Formula	Symmetry	Theory	Result	measured
layered perovskite Sr2MoO4	-	PBEsol+DMFT	electronic heat capacity coefficient γ 11.907 mJ/(mol K²)	Sommerfeld coefficient 11.97 mJ/(mol K²) (below 10 K, by heat-pulse calorimetry, on a polycrystal)
Y4Mg7Si6	C2/m	r²SCAN	energy above hull 52 meV/atom; cohesive energy 3.80 eV/atom; states at Fermi level 0.39 per eV per atom; unenhanced Sommerfeld coefficient 15.5 mJ/(mol K²); density 3.18 g/cm³	-
TiNbZn4	F-43m	PBEsol+DMFT	electronic heat capacity coefficient γ 21.864 mJ/(mol K²)	-
HfPd5Sb	P4/mmm	r²SCAN	energy above hull 26 meV/atom; cohesive energy 4.87 eV/atom; states at Fermi level 0.30 per eV per atom; unenhanced Sommerfeld coefficient 4.90 mJ/(mol K²); density 11.37 g/cm³; formation energy with spin-orbit coupling -0.665 eV/atom	-